Tables give the electron affinity of tellurium as 190 kJ/mol.

Germanium has an electron affinity of 119 kJ/mol.